| crystal | symmetry | system | method | remark | result | lab value |
|---|---|---|---|---|---|---|
| PtPdTe4 | P21/c | (010) surface, 13.5 Å film | PBEsol | - | work function Φ 4.58 eV | - |
| Pt3Ga4Ge2 | #139 | - | r2SCAN | - | formation energy -0.52 eV atom⁻¹ | - |
| ordered Ga0.25Sc0.75N | #65 | - | PBE0 | - | calculated lowest direct bandgap 2.318 eV | - |
| Sb2SeS2 | #8 | - | r²SCAN+rVV10 | - | mass density 4.37 g/cm³; decomposition energy (negative if stable) 79 meV/atom; crystal binding energy relative to isolated atoms 3.12 eV atom⁻¹ | - |
| ordered Hg0.5Zn0.5S (10-10) | #186 | 10.2 Å film | r2SCAN | - | calculated E_gap 1.04 eV | - |
| cristobalite-type BPO4 | I-4 | +1.5% biaxial strain in the (110) plane, other dimensions held | MACE-MPA-0 (machine-learned potential) | - | strain energy per atom 2.629 meV/atom; mean in-plane normal stress in the tension-positive convention 2.478 GPa | - |
| anti-NiAs-type rhodium monoboride | - | - | PBE | - | magnetic moment 0.00 μB/atom | - |
| 4H-SiC, doped with 10^20.68 cm⁻³ Al, grown at 2200 °C with anion share 1 | - | - | r²SCAN | - | base-10 logarithm of the hole concentration per cm³ 20.68; log10 of the compensating charge concentration in cm⁻³ 17.24; chemical-potential supersaturation 0.0285 eV | - |
| CrThRuO6 | #163 | - | r²SCAN+rVV10 | - | mass density 7.13 g/cm³; decomposition energy (negative if stable) 68 meV/atom; crystal binding energy relative to isolated atoms 6.28 eV atom⁻¹ | - |
| WRuSi | #216 | - | PBE | doubtful | near-Fermi-level density of states (DOS, window half-width ≈ 0.2 eV) 0.080 states/eV per atom | - |
| LiMnSnO4 | #74 | - | r²SCAN+U | - | mass density 5.02 g/cm³; decomposition energy (negative if stable) 39 meV/atom | - |
| RbKPb2O3 | #155 | - | HSE06 | - | formation energy -1.20 eV atom⁻¹ | - |
| Ti2WAl | Cmcm | - | r2SCAN | - | mass density 7.98 g/cm³; decomposition energy (negative if stable) 7 meV/atom; crystal binding energy relative to isolated atoms 5.52 eV atom⁻¹; N(EF) 0.97 per eV per atom | - |
| galena (lead monosulfide) | #225 | - | PET-MAD-S 1.6 (machine-learned potential) | - | cell volume per atom 26.8 Å³/atom | volume = 25.98 Å³/atom (200 K, diffraction) |
| Hf2C | #227 | - | r2SCAN | - | formation energy -0.77 eV atom⁻¹ | - |
| MnCr3S5Br | #8 | - | r2SCAN | - | magnetic moment 0.80 μB/atom | - |
| Hf2TiC3 | P-3m1 | - | PBEsol | - | near-Fermi-level density of states (DOS, window half-width ≈ 0.2 eV) 0.146 states/eV per atom; Voigt–Reuss–Hill shear modulus 184.3 GPa; polycrystalline Young's modulus (Hill) 445.6 GPa; second-order elastic constant C11 495.7 GPa; second-order elastic constant C12 128.5 GPa; second-order elastic constant C13 142.4 GPa | - |
| RhBO3 | R-3c | - | HSE06 | - | calculated E_gap 3.14 eV | - |
| TlZnMoO4(OH) | #12 | - | r2SCAN | - | ε_elec from r2SCAN 3.49 | - |
| BeAl2SiAs4 | #121 | - | r²SCAN+rVV10 | - | formation energy -0.42 eV atom⁻¹ | - |
| Rb2AgBr3 | Pnma | - | r²SCAN+rVV10 | - | electron effective mass 0.38 m_0 | - |
| Fr3CrO4F | #140 | - | r2SCAN | - | magnetic moment 0.00 μB/atom | - |
| MgCr2Be3 | #194 | - | r2SCAN | - | magnetic moment 0.00 μB/atom | - |
| PdNiSi4 | R-3m | - | PBE | - | near-Fermi-level density of states (DOS, window half-width ≈ 0.2 eV) 0.342 states/eV per atom | - |
| Zr2HS3Br3 | #8 | - | HSE06 | - | calculated E_gap 2.48 eV | - |
| NiSi2 | Fm-3m | (111) surface, 15.7 Å film | r2SCAN | - | near-Fermi-level density of states (DOS, window half-width ≈ 0.2 eV) 0.312 states/eV per atom | - |
| tantalum monochloride | #173 | no spin | r²SCAN+rVV10 | - | calculated E_gap 0.00 eV | - |
| Ba2ZrS4 | I4/mmm | - | r2SCAN | - | decomposition energy (negative if stable) -3 meV/atom | - |
| AgMo | #129 | - | MS2 | - | calculated E_gap 0.00 eV | - |
| Ti2Ta2S5 | #160 | - | r²SCAN+D4 | - | plasmonic quality factor −ε1/ε2 at 633 nm 0.00; reflectance R at λ = 633 nm 40 %; total solar absorptance of a smooth, flat surface 53 %; visible light transmittance of a film 10 nm thick 53 % | - |
| Cs2RbCl3 | #164 | - | PET-OMAD-S (machine-learned potential) | - | transverse wave speed cT in a polycrystalline solid 1.613 km/s; θD from the mean sound velocity 167.8 K | - |
| CuBe2AlS4 | #82 | - | PBE | - | cell volume per atom 16.5 Å³/atom | - |